Simulation summary

PBEsol predicts that Ti2PtAu [P4/mmm] has a lowest Γ-point phonon frequency excluding acoustic modes (imaginary reported as negative) of -33.60 cm-1. r2SCAN gives amorphous W90Si10 (remark: a learned potential made the glass; some cells are partly ordered; this method failed its lab check) a κ_total at room temperature of 5.32 W/(m·K), a thermal conductivity due to electrons at room temperature of 4.74 W/(m·K) and a lattice thermal conductivity at room temperature of 0.59 W/(m·K). r2SCAN predicts that Al₂NP [#31] (under 12 GPa) has an a-axis length of 3.325 Å, a length of lattice vector b of 6.077 Å, a cell length c of 5.318 Å, a crystal density of 3.058 g/cm3, an average nearest-neighbor distance ⟨dNN⟩ of 1.971 Å and a minimum first-shell coordination distance d_min of Al of 1.875 Å. r2SCAN predicts that monoclinic LaVO₄ has a shear modulus G of 42 GPa and a modulus of elasticity of 112 GPa. PBEsol predicts that Sn2SiGeO8 [I-4m2] has an εs of 14.6. r2SCAN predicts that RbLa₉Ir₄O₂₄ [#87] has an electron effective mass m* of 2.00 m₀. Experimentally, unstrained GeO2 (P42/mnm) has an electronic permittivity of 4.4 (along c). Experimentally, unstrained GeO2 (tetragonal, rutile, P42/mnm) has a refractive index of 2.05. r²SCAN+D3(BJ) gives rutile GeO₂ (uniaxial [110] strain of +2%) a lowest Γ-point phonon frequency excluding acoustic modes (imaginary reported as negative) of 168.4 cm-1, a one-third of the trace of the high-frequency dielectric tensor of 4.014 and a n∞ (orientational average) of 2.003. r2SCAN predicts that YMn2P2 [I4/mmm] has an interband part of Im ε(ω) at a photon energy of 3 eV of 12 and an interband part of Im ε(ω) at a photon energy of 5 eV of 8.7. GAM predicts that Hf₂ZnAl [#47] has a density of states within about 0.2 eV of the Fermi energy of 0.699 states/eV per atom, an average Fermi velocity of 3.428 10⁵ m/s, a G_Hill of 63.19 GPa, a Hill-averaged Young's modulus of 160.4 GPa, a Poisson's ratio (Voigt–Reuss–Hill average) of 0.269 and a speed of sound (longitudinal, polycrystalline) of 4.447 km s⁻¹. HSE06 + spin-orbit coupling gives n-type conduction in GaAlP₂ [#115] a Seebeck coefficient α for a doping density of 1e+18/cm³ at room temperature of -502 μV K⁻¹, a Seebeck coefficient α for a doping density of 1e+19/cm³ at room temperature of -307 μV K⁻¹, a Seebeck coefficient α for a doping density of 1e+20/cm³ at room temperature of -134 μV K⁻¹ and a Seebeck coefficient α for a doping density of 1e+21/cm³ at room temperature of -40 μV K⁻¹. r²SCAN+U shifted to the HSE06 gap gives Cs₂RbMnO₄ [#44] a refractive index at 589 nm for light polarized along a of 1.79, a refractive index along the b axis at 589 nm of 1.80 and a nc(589 nm) of 1.80. AM05 predicts that TaNbN₂ [#164] (under biaxial strain of +1.5% in the (112̄0) plane) (remark: doubtful) has an average Fermi velocity of 4.518 10⁵ m/s. r2SCAN gives Y3Mg3CuAuZn [P-6] an interband part of Im ε(ω) at a photon energy of 3 eV of 7.8 and an interband part of Im ε(ω) at a photon energy of 5 eV of 6.7. r²SCAN+rVV10 with HSE06 band edges gives the Ca (111)–bixbyite-structured In₂O₃ (110) interface (remark: the interface didn't stay intact) an n-SBH of -0.82 eV. r2SCAN predicts that NiCuAl [#63] has a width of the photon-energy range with hyperbolic dispersion of 0.00 eV and an average interband contribution to Im(ε) in the 800–2500 nm range of 30. r²SCAN+D3(BJ) gives Mg₂Al₂Se₃Te₂ [#164] (remark: without LO-TO splitting) a top zone-centre optical mode of 472 cm-1. PBEsol+DMFT gives CaTiSeO6 [P312] a calculated electronic band gap of 3.85 eV. r²SCAN+rVV10 predicts that NaTlCa2Cl8 [P2/m] has a main component Vzz of the EFG tensor at Na of 0.52 ×10²¹ V/m², a quadrupole asymmetry parameter for sodium of 0.86, a modulus of the sodium nuclear quadrupole coupling e²Qq/h of 1.32 MHz, a frequency of the uppermost Na NQR line of 0.736 MHz, a main component Vzz of the EFG tensor at Tl of 14.1 ×10²¹ V/m² and a quadrupole asymmetry parameter for thallium of 0.27. r2SCAN predicts that CrCoRh₄Ga₂ [#123] has a net magnetic moment μ of 0.64 Bohr magnetons per atom. r²SCAN+rVV10 shifted to the HSE06 gap predicts that Rb₃USn₂S₆ [#12] has a calculated onset–gap separation (E_onset − E_gap) of 0.26 eV, a direct absorption onset at α = 10 μm⁻¹ of 2.37 eV, an α at 589 nm (direct transitions only) of 4.9 per μm and a η_max of an ideal 0.5 μm thick solar cell (direct transitions only) of 20.5 %. PET-OMAD-S+D3(BJ) (machine-learned potential) gives Sn₂SiS₂Se₄ [#156] (using the Sn₂GeS₂Se₄ cell parameters) (remark: doubtful: it relaxed to a cell whose proportions differ from the given one's by over 8%) a lowest Γ-point phonon frequency excluding acoustic modes (imaginary reported as negative) of 29.49 cm-1. r²SCAN+rVV10 gives Cr₂SnTe₄ [#227] a net magnetic moment μ of 0.91 Bohr magnetons per atom. r2SCAN gives Tc4Os4CN [P3m1] a crystal density of 15.89 g/cm3, a cohesive energy per atom of 7.08 eV per atom and an electronic DOS g(EF) of 0.48 per eV per atom. r2SCAN gives KTeO₂Br [#11] a b-axis electron effective mass of 0.39 m₀, an effective electron mass m*e (∥ [101̄]) of 16 m₀ and an electron effective mass me* at 6° to [101] of 23 m₀.